First-principles data

[r2SCAN] BiZrHfAs (No. 164): ħω_p (intraband, unscreened) = 2.35 eV, lowest bare plasma energy over all polarisations = 2.08 eV, lowest plasmon energy = 17.61 eV, solar absorptivity of the opaque material = 48 %, T_lum (film thickness 10 nm) = 27 %, spectral width of the hyperbolic regime = 0.00 eV
[r2SCAN] HgAs₂O₆ (No. 162): mass-specific isochoric heat capacity at 298 K = 0.355 J g⁻¹ K⁻¹
[r2SCAN] AuSb₂O₆ (No. 14): 5d orbital population per Au atom (occupied states) = 9.2, occupied Au 5d band center relative to the Fermi level = -3.26 eV, 5s orbital population per Sb atom (occupied states) = 0.7, occupied Sb 5s band center relative to the Fermi level = -9.97 eV, 5p orbital population per Sb atom (occupied states) = 1.1, occupied Sb 5p band center relative to the Fermi level = -6.59 eV
[DD-RSH-CAM] Ti₃Bi₄O₁₂ (No. 7), antisite bismuth on the titanium sublattice, site 2a at 0.83 0.25 0.49: (+/−) CTL above the VBM = 2.10 eV, (+/−) CTL below the CBM = 2.30 eV
[r2SCAN] ordered Ba₀.₅Sr₀.₅Ca₂P₂ (No. 12): volume = 30 Å³/atom
[LAK] zinc-blende BeSe, -2.4% biaxial strain in the (111) plane: elastic strain energy = 13.04 meV/atom, half-trace of the in-plane stress tensor (compression negative) = -5.153 GPa
[PBEsol] 4H-SiC (No. 186): min. optical phonon freq. at Γ (imag. as negative) = 188.5 1/cm, average ε∞ = 7.195, mean long-wavelength refractive index = 2.682, birefringence Δn (ne − no) = 0.059; vs measured: electronic permittivity = 6.78 (4-layer polytype, along c, fit to measured refractive indices), refractive index = 2.698 (4H, at 498 nm); SiC (4-layer polytype, P63mc): size of the birefringence = 0.0543 (doped, at 584 nm, interference fringes in a prism)
[WC] ZrSi₂ (No. 191): electronic DOS in a window of about ±0.2 eV centered on the Fermi energy = 0.512 states/eV per atom, ⟨vF⟩ = 7.354 10⁵ m/s, E − E(Cmcm) = 364.1 meV/atom
[r²SCAN+rVV10] InLa₂CaN (No. 123): 5p orbital population per In atom (occupied states) = 2.7, occupied In 5p band center relative to the Fermi level = -0.88 eV, 2p orbital population per N atom (occupied states) = 4.2, occupied N 2p band center relative to the Fermi level = -2.76 eV
[r2SCAN] Cs3ZrOF5 (I4mm): distance to the convex hull = 36 meV/atom, cohesive energy per atom = 4.83 eV per atom, calculated density = 4.31 g/cc
[r2SCAN] Si3As16 (I-42d): calculated density = 2.23 g/cc, cohesive energy per atom = 3.15 eV per atom
[r²SCAN+rVV10 with HSE06 band edges] 1L MoS₂ contacted by CoSi₂(110) (remark: this method failed a lab check: a barrier's change between two contacts, against spectra): n-type Schottky barrier = 0.553 eV, p-type Schottky barrier = 1.525 eV
[r²SCAN+U+rVV10] NbTiI₆ (No. 12): distance to the convex hull = 38 meV/atom, calculated density = 5.07 g/cc, DFT+SOC formation energy = -0.730 eV per atom
[BEEF-vdW] YCoGa (P31m), Hg substituting for Ga, 1 in 9 (remark: doubtful: it includes the strain energy of another functional's geometry): substitution energy E_sub = 1.2 eV
[r2SCAN] Ga₂Ge₂O₇ (No. 15): formation energy = -1.9 eV per atom
[HSE06 + spin-orbit coupling] Al₃YC₃ (No. 194), holes in the valence band: thermoelectric power at 600 K and a carrier density of 1e+18 cm⁻³ = 472 uV/K, thermoelectric power at 600 K and a carrier density of 1e+19 cm⁻³ = 303 uV/K, thermoelectric power at 600 K and a carrier density of 1e+20 cm⁻³ = 130 uV/K, thermoelectric power at 600 K and a carrier density of 1e+21 cm⁻³ = 58 uV/K
[PBEsol] ordered In₀.₂Ga₀.₂Al₀.₆N (No. 160): volume = 12 Å³/atom
[r²SCAN+DMFT at 600 K with a fixed double counting] AlFeMnNb (No. 216), double counting: fixed, bands: r2scan, kelvin: 600: spectral weight on magnetic ions normalised to the total at the poorer edge of the DMFT energy gap, assigned 0 if there is no gap or a broad band sets it = 0.00 %
[r2SCAN] CuPtLa₂ (No. 38): formation energy = -0.7 eV per atom
[r2SCAN] TcCuTlF₆ (No. 149): average partial charge on thallium by Bader partitioning = 0.94 e, average partial charge on copper by Bader partitioning = 0.93 e, average partial charge on technetium by Bader partitioning = 2.34 e, average partial charge on fluorine by Bader partitioning = -0.70 e
[r2SCAN] Zn₅MnO₁₁H₆F (No. 156), (11-20) surface, no spin: surface ionization potential = 6.3 eV
[r2SCAN] Ga₄CuBa₃ (No. 59): partial DOS of Ba 5d states at EF per eV and Ba atom = 0.26, partial DOS of Cu 3d states at EF per eV and Cu atom = 0.10, partial DOS of Ga 4s states at EF per eV and Ga atom = 0.031, partial DOS of Ga 4p states at EF per eV and Ga atom = 0.43
[r²SCAN+rVV10] Ba2ZnSbAs (P21/m): volume = 35 Å³/atom
[LDA] NaCl-type NaI: elastic modulus C33 = 44.4 GPa, elastic modulus C44 = 7.6 GPa, elastic modulus C66 = 7.6 GPa; vs measured: C44 = 7.33 GPa (single crystal, 300 K)
[r²SCANh] TcW₇Lu₁₅PbO₄₈ (No. 1): calculated density = 9.67 g/cc
[PBEsol] GaCoGe (No. 62), cobalt-site iron, 1 in 8: substitution energy E_sub = 0.3 eV
[r2SCAN] CuAgAl2Se2Te2 (P1): a-axis lattice constant = 5.972 Å, unit-cell parameter b = 5.985 Å, unit-cell parameter c = 7.100 Å, calculated density = 5.115 g/cc, mean nearest-neighbor separation = 2.495 Å
[r2SCAN] Zr₂GeAs (No. 166): ħω_p (intraband, unscreened) = 4.88 eV, lowest plasmon energy = 18.04 eV, solar absorptivity of the opaque material = 50 %, T_lum (film thickness 10 nm) = 20 %, spectral width of the hyperbolic regime = 0.00 eV, avg. Im ε_inter for λ from 800 to 2500 nm = 9.1
[HSE06] B1 YN, -0.75% uniaxial strain along [001]: computed Eg^dir = 1.506 eV, elastic strain energy = 0.778 meV/atom, applied uniaxial stress (σ > 0 for tension) = -2.331 GPa; vs measured: unstrained YN (Fm-3m): smallest direct gap = 1.45 eV (powder, optical absorption edge)
[r²SCAN+rVV10] melt-quenched amorphous Te₀.₄₁Ge₀.₃₉Sb₀.₂ (remark: a learned potential made the glass): mass density (ρ) = 5.644 g/cc, tensile modulus = 30.317 GPa, mean coordination number = 3.040, average bond length = 2.723 Å, formation energy E_f = 0.074 eV per atom
[r²SCAN+U] FeCaF₆ (No. 2): formation energy = -2.9 eV per atom
[r2SCAN] GaAgSe₂O₈ (No. 12), -2% biaxial strain in the (001) plane (remark: without LO-TO splitting): ω_max(Γ) = 964 1/cm